First-principles data

Compound  Symmetry  System  Functional  Remark  Result  measured
Zr6Fe0.75Pt0.25Sb2  P-62m  random alloy  DFT (r2SCAN)  -  mixing energy 2.1 meV/atom; interaction parameter 0.101 eV per shared site; density 7.53 g/cm³; volume above Vegard's law -0.2 %  -
Y2Co(SO4)2(TeO3)2  P-1, #2  -  r2SCAN+U shifted to the HSE06 gap  -  onset of direct absorption at 1 per μm 5.18 eV; calculated onset above band gap 0.44 eV; onset of direct absorption at 10 per μm 6.04 eV; direct absorption at 589 nm 0.00 per μm; efficiency of an ideal solar cell 0.5 μm thick by direct absorption 0.0 %  -
Sc3AsTe3  P2_1/m, #11  absolute temperature 300 K  r2SCAN+rVV10  -  median free path (heat carriers) 42 nm; median speed (heat carriers) 1.8 km/s; median lifetime (heat carriers) 23 ps  -
CaLa2N  R3m, #160  -  r2SCAN+rVV10  -  absorption of a small sphere in water (400 to 700 nm) 35 μm²/μm³; absorption of a small sphere in water (700 to 1350 nm) 8.2 μm²/μm³  -
Ca2LaCuSe4  Cmcm, #63  -  r2SCAN+rVV10  -  quadrupole coupling size (La) 45.9 MHz; highest NQR line (La) 9.49 MHz; field gradient Vzz (Cu) 1.76 ×10²¹ V/m²; field gradient's asymmetry (Cu) 0.49; quadrupole coupling size (Cu) 9.38 MHz; highest NQR line (Cu) 4.88 MHz  -
amorphous Zr2Al2O7  -  S on O's site, mean over sites  hybrid DFT (HSE06)  this method missed its lab check; a learned potential made the glass  vertical level above valence band (charge +1 to +2) 0.10 eV; vertical level below conduction band (charge +1 to +2) 5.17 eV; vertical level above valence band (charge +1 to 0) 3.27 eV; vertical level below conduction band (charge +1 to 0) 2.00 eV; vertical level above valence band (charge 0 to +1) 0.22 eV; vertical level below conduction band (charge 0 to +1) 5.05 eV  -
elpasolite Cs2NaYCl6  -  -  r2SCAN+rVV10  without LO-TO splitting  highest zone-center phonon frequency 295 cm⁻¹  highest zone-centre phonon 285 cm⁻¹ (Raman spectroscopy)
Ti2CuAu  P4mm, #99  -  DFT (r2SCAN)  -  formation energy -0.32 eV per atom  -
BaPtSnGe2  I4mm, #107  -  DFT (PBEsol)  -  formation energy -0.70 eV per atom  -
Ca2As2O7  P-1, #2  -  r2SCAN+rVV10  -  formation energy -2.33 eV per atom  -
V3Mo3Sb2  R32  -  hybrid DFT (HSE06)  -  density of states within about 0.2 eV of the Fermi level 0.538 states/eV per atom  -
Be8HfTa3  Fmmm, #69  -  r2SCAN-L  -  density of states within about 0.4 eV of the Fermi level 0.346 states/eV per atom  -